DFT (r2SCAN) predicts that alpha-MgCl2 (space group R-3m) has a volume of 23 Å³ per atom. In experiments on it, the volume is 21.88 Å³/atom (diffraction).
DFT (PBEsol) predicts that diamond (C) (under an applied pressure of 4 GPa) has a volume of 6 Å³ per atom. In experiments on C (Fd-3m) at ambient pressure, the volume is 5.67 Å³/atom (293 K, diffraction).
r²SCAN+rVV10 gives Sr3GeN (space group Pnma, No. 62) a volume of 27 Å³ per atom.
r²SCANh predicts that RbKNb2O6 (space group R3m, No. 160) has a volume of 13 Å³ per atom.
DFT (r2SCAN) predicts that Lu2Co15Cd2 (space group R-3m, No. 166) has a volume of 13 Å³ per atom.
DFT-LDA gives zinc-blende GaAs (space group F-43m) (+2.4% uniaxial strain along [110]) a volume of 22 Å³ per atom. Experiment gives unstrained GaAs (F-43m) a volume of 22.59 Å³/atom (diffraction).
DFT (PBE) predicts that Zr2TiN3 (space group P2/m, No. 10) has a volume of 11 Å³ per atom.
DFT (r2SCAN) gives La2MgTiAl2 (space group C2/m, No. 12) a volume of 24 Å³ per atom.
DFT (r2SCAN) predicts that Li5CuSi2 (space group P-4m2, No. 115) has a volume of 13 Å³ per atom.
DFT (r2SCAN) gives YIn(PO4)2 (space group I-4m2, No. 119) a volume of 12 Å³ per atom.
r²SCAN+rVV10 predicts that PdS2Br6 (space group P-1, No. 2) has a volume of 28 Å³ per atom.
DFT-LDA gives 2H-SnS2 (space group P-3m1) (at 1.5 GPa) a volume of 21 Å³ per atom.
DFT (PBEsol) predicts that Ba2RhO4 (space group I4/mmm) has a volume of 15 Å³ per atom.
PW91 gives YScAlN3 (space group P3m1) a volume of 11 Å³ per atom.
r²SCAN+rVV10 gives TaSiAs (space group P4/nmm, No. 129) a volume of 16 Å³ per atom. Experiment gives it a volume of 16.03 Å³/atom (diffraction).
PET-OMAD-S (machine-learned potential) gives InB3P4 (space group P-4m2, No. 115) a volume of 14 Å³ per atom.
r²SCAN+rVV10 gives TaNbO4Br2 (space group P21/m) a volume of 17 Å³ per atom.
DFT (r2SCAN) gives TiO2-II a volume of 10 Å³ per atom. In experiments on TiO2 (P42/mnm), the volume is 10.41 Å³/atom (diffraction).
DFT-LDA gives rock-salt CsI a volume of 52 Å³ per atom. As measured, CsI (Pm-3m) has a volume of 47.62 Å³/atom (diffraction).
DFT (r2SCAN) predicts that Mg7H12F2 (space group Cm, No. 8) has a volume of 15 Å³ per atom.
PET-OMAD-S (machine-learned potential) gives C14 ZrOs2 a volume of 16 Å³ per atom. In the lab, it shows a volume of 16.57 Å³/atom (diffraction).
DFT (r2SCAN) predicts that Hf6NiSb2 (space group P-62m, No. 189) has a volume of 20 Å³ per atom.
BLYP gives rock-salt HfC a volume of 13 Å³ per atom.
PET-OMAD-S (machine-learned potential) gives PbSn2 (space group Fm-3m, No. 225) a volume of 33 Å³ per atom.